Calculated properties

V3Nb (space group Cmcm); PET-OMat-S (machine-learned potential) (remark: without LO-TO splitting); highest Γ-point phonon frequency 258 cm^-1
powellite (CaMoO4), +3% strain applied along the [110] axis; r2SCAN (remark: without LO-TO splitting); highest Γ-point phonon frequency 891 cm^-1; vs experiment: unstrained CaMoO4 (I41/a): highest zone-centre phonon = 879 cm⁻¹ (spontaneous Raman)
Na2AgCl3 (space group Immm); r2SCAN (remark: without LO-TO splitting); highest Γ-point phonon frequency 196 cm^-1
Hf2S (space group P63/mmc); HSE06 (remark: without LO-TO splitting); highest Γ-point phonon frequency 326 cm^-1
Mg4Zn2STe5 (space group P3m1); PET-MAD-S 1.6 (machine-learned potential) (remark: without LO-TO splitting); highest Γ-point phonon frequency 282 cm^-1